{"compound": "Li3AgCl4", "space_group": "Pm-3m", "method": "GGA-PBEsol", "shear modulus (VRH average) [GPa]": 16.88, "isotropic Young's modulus in the Voigt–Reuss–Hill (VRH) scheme [GPa]": 44.56, "maximum zone-centre vibrational frequency of the computational cell [cm⁻¹]": 232.1, "mixing enthalpy with respect to Fm-3m AgCl and Fm-3m LiCl [meV per atom]": 27.05, "Poisson's ratio νH in the Hill approximation": 0.320, "longitudinal wave velocity of the polycrystalline aggregate [km s⁻¹]": 4.526}
{"compound": "trigonal cadmium zinc selenide CdZnSe2", "space_group": "P3m1, no. 156", "method": "GGA-PBEsol", "shear modulus (VRH average) [GPa]": 19.55, "isotropic Young's modulus in the Voigt–Reuss–Hill (VRH) scheme [GPa]": 52.54, "elastic constant C11 [GPa]": 80.33, "elastic constant C12 [GPa]": 43.65, "elastic constant C13 [GPa]": 38.30}
{"compound": "tetragonal Li2CaGeO4", "space_group": "I-42m, no. 121", "system": "+1.5% biaxial strain in the (001) plane", "method": "GGA-PBEsol", "shear modulus (VRH average) [GPa]": 49.31, "isotropic Young's modulus in the Voigt–Reuss–Hill (VRH) scheme [GPa]": 124.4, "elastic constant C11 [GPa]": 203.9, "elastic constant C12 [GPa]": 34.28, "elastic constant C13 [GPa]": 60.14}
{"compound": "rhombohedral potassium cadmium antimonide K4CdSb2", "space_group": "R-3m, no. 166", "method": "GGA-PBEsol", "shear modulus (VRH average) [GPa]": 6.18, "isotropic Young's modulus in the Voigt–Reuss–Hill (VRH) scheme [GPa]": 16.14, "elastic constant C11 [GPa]": 24.62, "elastic constant C12 [GPa]": 7.89, "elastic constant C13 [GPa]": 6.49}
{"compound": "xenotime-type LuAsO4", "method": "GGA-PBEsol", "shear modulus (VRH average) [GPa]": 64.15, "isotropic Young's modulus in the Voigt–Reuss–Hill (VRH) scheme [GPa]": 168.0, "elastic constant C11 [GPa]": 258.0, "elastic constant C12 [GPa]": 46.59, "elastic constant C13 [GPa]": 100.5}
{"compound": "tetragonal NbCu2Ir intermetallic", "space_group": "P4/mmm, no. 123", "method": "PET-MAD-S 1.6 (machine-learned potential)", "shear modulus (VRH average) [GPa]": 45.59, "isotropic Young's modulus in the Voigt–Reuss–Hill (VRH) scheme [GPa]": 126.3, "elastic constant C11 [GPa]": 261.1, "elastic constant C12 [GPa]": 224.8, "elastic constant C13 [GPa]": 137.5, "elastic constant C33 [GPa]": 200.0}
{"compound": "orthorhombic cadmium zinc selenide Cd4Zn3Se7", "space_group": "Imm2, no. 44", "method": "Stillinger-Weber (force field)", "shear modulus (VRH average) [GPa]": 31.67, "isotropic Young's modulus in the Voigt–Reuss–Hill (VRH) scheme [GPa]": 81.00, "Poisson's ratio νH in the Hill approximation": 0.279, "longitudinal wave velocity of the polycrystalline aggregate [km s⁻¹]": 4.301, "shear sound speed (polycrystalline) [km s⁻¹]": 2.382, "elastic Debye temperature θD [K]": 268.5}
{"compound": "ScGaAl2N4", "space_group": "P4mm", "system": "-1% uniaxial strain along [001]", "method": "GGA-PBEsol", "shear modulus (VRH average) [GPa]": 174.2, "isotropic Young's modulus in the Voigt–Reuss–Hill (VRH) scheme [GPa]": 418.9, "elastic constant C11 [GPa]": 477.4, "elastic constant C12 [GPa]": 43.95, "elastic constant C13 [GPa]": 159.8}
{"compound": "MoSTe", "space_group": "P63mc", "method": "PBE+D3(BJ)", "shear modulus (VRH average) [GPa]": 45.31, "isotropic Young's modulus in the Voigt–Reuss–Hill (VRH) scheme [GPa]": 108.3, "elastic constant C11 [GPa]": 181.2, "elastic constant C12 [GPa]": 38.92, "elastic constant C13 [GPa]": 15.61}
{"compound": "hexagonal molybdenum phosphide MoP", "space_group": "P-6m2, no. 187", "system": "at 6 GPa", "method": "PET-OMAD-S (machine-learned potential)", "shear modulus (VRH average) [GPa]": 123.2, "isotropic Young's modulus in the Voigt–Reuss–Hill (VRH) scheme [GPa]": 316.8, "elastic constant C11 [GPa]": 338.4, "elastic constant C12 [GPa]": 149.9, "elastic constant C13 [GPa]": 208.4, "elastic constant C33 [GPa]": 469.6}
{"compound": "half-Heusler TiCoSb", "expt.": "Young's modulus = 196 GPa (sound velocities)", "method": "PET-OMAD-S (machine-learned potential)", "shear modulus (VRH average) [GPa]": 71.84, "isotropic Young's modulus in the Voigt–Reuss–Hill (VRH) scheme [GPa]": 186.0, "elastic constant C11 [GPa]": 265.6, "elastic constant C12 [GPa]": 93.59, "elastic constant C44 [GPa]": 63.69, "Poisson's ratio νH in the Hill approximation": 0.295}
{"compound": "rhombohedral MgGeN2", "space_group": "R-3m, no. 166", "method": "GGA-PBEsol", "shear modulus (VRH average) [GPa]": 152.4, "isotropic Young's modulus in the Voigt–Reuss–Hill (VRH) scheme [GPa]": 363.8, "elastic constant C11 [GPa]": 454.2, "elastic constant C12 [GPa]": 114.2, "elastic constant C13 [GPa]": 54.00}